* As2BaO8Pt (space group C2/m): HSE06 computed lowest direct bandgap 3.52 eV, computed SOC-corrected band gap 3.44 eV, computed SOC-corrected minimum direct gap 3.60 eV
* Rb5Li6B11O22 (space group C2), on the r2SCAN structure: evGW0 computed lowest direct bandgap 8.29 eV
* K2NaAsO4 (space group P21/m): HSE06 computed lowest direct bandgap 5.51 eV, computed SOC-corrected band gap 5.51 eV
* C16H13BBrNO2 (space group P21): r2SCAN+rVV10 computed lowest direct bandgap 3.36 eV
* Br3ClRu (space group Cmcm): HSE06 computed lowest direct bandgap 1.85 eV
* Tl3V5O14 (thallium vanadium oxide) (space group P31m): HSE06 computed lowest direct bandgap 2.94 eV, computed SOC-corrected band gap 2.90 eV, computed SOC-corrected minimum direct gap 2.92 eV
* ordered Ga0.5Al0.5N (space group Pmc21): HSE06 computed lowest direct bandgap 4.38 eV
* Al3BC3 (space group P63/mmc): HSE06 computed lowest direct bandgap 3.22 eV
* paracelsian-type Ga2O8Si2Sr: HSE06 computed lowest direct bandgap 5.97 eV, computed SOC-corrected band gap 5.97 eV
* Rb2ReO2F4 (space group C2/m): r2SCAN computed lowest direct bandgap 1.95 eV, computed SOC-corrected band gap 1.85 eV
* Br3IOs (space group Cc): r2SCAN+rVV10 computed lowest direct bandgap 0.25 eV, computed SOC-corrected band gap 0.16 eV
* NaCeScCl6 (sodium cerium scandium chloride) (space group C2/c): HSE06 computed lowest direct bandgap 1.50 eV
* O8S2Sn (space group P21/c): HSE06 computed lowest direct bandgap 4.97 eV, computed SOC-corrected band gap 4.91 eV, computed SOC-corrected minimum direct gap 4.97 eV
* Br6GeKNp (space group P-31c): HSE06 computed lowest direct bandgap 3.76 eV
* Ag2CsPaS2Te2 (space group C2/m): HSE06 computed lowest direct bandgap 1.20 eV, computed SOC-corrected band gap 0.74 eV
* Hf2O9P2 (space group Cmce): r2SCAN computed lowest direct bandgap 5.70 eV
* AgCuSnF6 (silver copper tin fluoride) (space group P-31c): HSE06 computed lowest direct bandgap 1.25 eV
* Ra2SrRhO6 (radium strontium rhodium oxide) (space group Fm-3m): r2SCAN computed lowest direct bandgap 0.55 eV, computed SOC-corrected band gap 0.56 eV
* AgPb2PuO6 (space group R3): r2SCAN computed lowest direct bandgap 1.37 eV, computed SOC-corrected band gap 0.93 eV
* half-Heusler BiLaPd: r2SCANh computed lowest direct bandgap 1.04 eV, D_calc 9.13 g/cm³, energy above the lowest-energy combination of other phases -119 meV atom⁻¹
* SrAuScS3 (strontium gold scandium sulfide) (space group Pnma): HSE06 computed lowest direct bandgap 0.83 eV, computed SOC-corrected band gap 0.79 eV, computed SOC-corrected minimum direct gap 0.79 eV
* C3H4N8O4 (space group P-1): HSE06 computed lowest direct bandgap 4.35 eV, computed SOC-corrected band gap 4.29 eV
* ordered Ba0.5Sr0.5Te2 (space group P4/nbm): HSE06 computed lowest direct bandgap 1.70 eV, computed SOC-corrected band gap 0.94 eV, computed SOC-corrected minimum direct gap 1.64 eV
* PbOsCl6 (lead osmium chloride) (space group C2/c): HSE06 computed lowest direct bandgap 1.68 eV
* Ca6MnN5 (calcium manganese nitride) (space group P63/mcm): HSE06 computed lowest direct bandgap 2.38 eV
* Ba3CaO4 (space group R-3m): HSE06 computed lowest direct bandgap 3.60 eV, computed SOC-corrected band gap 3.49 eV, D_calc 5.58 g/cm³, energy above the lowest-energy combination of other phases 73 meV atom⁻¹
* K2PbCdO4 (potassium lead cadmium oxide) (space group P2/m): r2SCAN computed lowest direct bandgap 1.34 eV, computed SOC-corrected band gap 1.22 eV
* ordered Li2Te0.5S0.5 (space group P4/mmm): HSE06 computed lowest direct bandgap 3.08 eV, computed SOC-corrected band gap 2.84 eV, computed SOC-corrected minimum direct gap 2.84 eV
* serrabrancaite (MnPO4·H2O): r2SCAN+U computed lowest direct bandgap 2.18 eV
* BiO6PdTe (space group P-31c): HSE06 computed lowest direct bandgap 1.91 eV
* RuSi (ruthenium silicide) (space group F-43m): HSE06 computed lowest direct bandgap 0.50 eV; vs measured: RuSi (P213): band gap = 0.31 eV (activated resistivity)
* C9H10CeNO12 (space group P-1): r2SCAN+rVV10 computed lowest direct bandgap 0.49 eV